Simulation summary

With r²SCAN+U, we obtain for WO₂F (Pc) a Weiss temperature θ_W of 165 K. With r²SCAN+U, we obtain for GdCu(SeO₃)₂Cl (P1̄) a Weiss temperature θ_W of 1.3 K. With r²SCAN+U, we obtain for CoAl2F9 (C2/m) a Weiss temperature θ_W of -18 K. When LiLa2OsO6 (P21/c) is measured, the Curie-Weiss temperature is -154 K (from the magnetic susceptibility, on a polycrystal). Calculations on LiLa2OsO6 (P21/c) with r2SCAN yield a Weiss temperature θ_W of -127 K. With r²SCAN+U, we obtain for Cu2VO3(AsO4) (Cm) a Weiss temperature θ_W of -23 K. With r²SCAN+U, we obtain for Ba2La2NiTe2O12 (R-3) a Weiss temperature θ_W of -42 K. Calculations on SrMnPF (P4/nmm) with r2SCAN yield a Weiss temperature θ_W of -3110 K. With r2SCAN, we obtain for gadolinium pyrosilicate (Gd₂Si₂O₇) (P2₁/c) a Weiss temperature θ_W of -9.7 K. Calculations on CrAlB4 (Immm) with r2SCAN (remark: With all its spins parallel, the crystal lies 62 meV per spin above this order in r2SCAN, which is far less than in the model. So its spins don't follow the model, and none of these values can be relied on) yield a Weiss temperature θ_W of -714 K. Calculations on AgPdRhF6 (P42nm) with r2SCAN yield a Weiss temperature θ_W of -65 K. Calculations on C₆H₁₄ClGdN₁₀O₇ (P1̄) with r²SCAN+rVV10 yield a Weiss temperature θ_W of -0.33 K. Calculations on molybdenum(III) metaphosphate (MoP₃O₉) (Cc) with r²SCAN+U yield a Weiss temperature θ_W of 0.81 K. Calculations on CdTcF₆ (R3̄) with r2SCAN yield a Weiss temperature θ_W of -1.2 K. With r2SCAN, we obtain for Zr3Au5 (P4/mmm) a Weiss temperature θ_W of 83 K. Calculations on copper(II) gallate (CuGa₂O₄) (I4₁/amd) with r²SCAN+U yield a Weiss temperature θ_W of -19 K. Calculations on technetium tetrabromide (TcBr₄) (Pbca) with r²SCAN+rVV10 yield a Weiss temperature θ_W of -52 K. Calculations on Li₂CoP₂O₇ (C2/c) with r²SCAN+U yield a Weiss temperature θ_W of -8.0 K. As measured, Ba2YCu3O7 (Pmmm) has a Curie-Weiss temperature of -38.7 K (Curie-Weiss fit with temperature-independent term, above Tc, magnetic susceptibility fit). Calculations on Y-123 (yttrium barium copper oxide) with r2SCAN yield a Weiss temperature θ_W of -147 K. With r2SCAN, we obtain for rutile-type rhodium dioxide a Weiss temperature θ_W of 120 K. With r²SCAN+U, we obtain for Mg₃NiO₄ (Cmmm) a Weiss temperature θ_W of 0.24 K. Calculations on Cs8Ni3O8 (C2/m) with r²SCAN+U+rVV10 yield a Weiss temperature θ_W of -5.1 K. Calculations on Na3Li3CoCl8 (R-3m) with r²SCAN+U yield a Weiss temperature θ_W of -4.8 K. Calculations on Y8Pd2Pt (C2/m) with r2SCAN yield a Weiss temperature θ_W of 54 K. With r²SCAN+U, we obtain for SrAg₂NiF₆ (P2₁/c) a Weiss temperature θ_W of -0.28 K. With r²SCAN+U, we obtain for Ba₃HfV₂O₉ (C2) a Weiss temperature θ_W of 23 K. Calculations on Ba₂CrO₃Cl (P4/nmm) with r²SCAN+U yield a Weiss temperature θ_W of 12 K. Experiment gives CsMnI3 (P63/mmc) a Curie-Weiss temperature of -165 K (Curie-Weiss fit above 190 K, magnetic susceptibility). Calculations on cesium manganese iodide (CsMnI₃) (P6₃/mmc) with r²SCAN+U+rVV10 yield a Weiss temperature θ_W of -97 K. Calculations on BaCrAsO₆ (P312) with r²SCAN+U yield a Weiss temperature θ_W of -7.8 K. As measured, CrF4 (amorphous) has a Curie-Weiss temperature of -70 K. Calculations on chromium tetrafluoride (CrF₄) (C2/c) with r²SCAN+U+rVV10 yield a Weiss temperature θ_W of -5.9 K. Calculations on Y₆Cu₂In (Immm) with r2SCAN yield a Weiss temperature θ_W of 14 K. With r²SCAN+rVV10, we obtain for LaGdH₂Cl₄ (P6̄m2) a Weiss temperature θ_W of -19 K. With r2SCAN, we obtain for MoCr₅Si₂ (P4̄m2) (remark: With all its spins parallel, the crystal lies 30 meV per spin above this order in r2SCAN, which is far less than in the model. So its spins don't follow the model, and none of these values can be relied on) a Weiss temperature θ_W of -1350 K.